Computed values

[HSE06+SOC] CaSn2O3 (Pnma), holes: Seebeck coefficient α for a doping density of 1e+18/cm³ at 900 K = 729 μV K⁻¹, Seebeck coefficient α for a doping density of 1e+19/cm³ at 900 K = 531 μV K⁻¹, Seebeck coefficient α for a doping density of 1e+20/cm³ at 900 K = 334 μV K⁻¹, Seebeck coefficient α for a doping density of 1e+21/cm³ at 900 K = 143 μV K⁻¹
[DFT-r2SCAN] CuAu-ordered CuAlS2 (remark: without LO-TO splitting): top zone-centre optical mode = 457 cm^-1 [expt.: CuAlS2 (I-42d): highest zone-centre phonon 446 cm⁻¹ (single crystal, 300 K, Raman scattering)]
[r2SCAN+rVV10 with HSE06 band edges] Fm-3m PbF2(111) on P-3m1 ZrS2(0001): valence band offset (PbF2 relative to ZrS2) = -0.25 eV
[r2SCAN+SOC] YVFe11 (Imm2): anisotropy constant K = 0.30 MJ/m³, magneto-crystalline anisotropy energy E_MCA = 0.027 meV per magnetic atom, μ₀H_K = 0.45 T, magnetic hardness parameter √(K/(μ₀M_s²)) = 0.37, theoretical limit of the magnetic energy product (BH)_max = 440 kJ/m³, spin-only saturation magnetization μ₀M_s = 1.68 T
[DFT-HSE06] alpha-Al2O3, Ga at the Al position adjacent to Ca at the Al position (GaAl–CaAl) (remark: shallow levels aren't counted): maximum stable defect charge q = 2 e
[r2SCAN with HSE06 band edges] CuNb3O8 (P21/c), N at the O position (NO), site multiplicity 4, Wyckoff letter e, coordinates 0.35 0.6 0.54: (0/1−) defect level above the top of the valence band = 0.05 eV, (0/1−) defect level below the bottom of the conduction band = 1.73 eV
[HSE06+SOC] Cs2SnAs2 (Ibam): intrinsic thermopower at 900 K with a scattering rate proportional to the density of states = -488 μV K⁻¹
[r2SCAN+U] Sr4MoO6 (C2/c): bulk/shear modulus ratio = 2.08, longitudinal acoustic velocity = 5.57 km s⁻¹, transverse speed of sound = 3.01 km s⁻¹, average elastic wave velocity vm = 3.36 km s⁻¹, ΘD = 404 K, minimum lattice thermal conductivity = 1.1 W/(m K)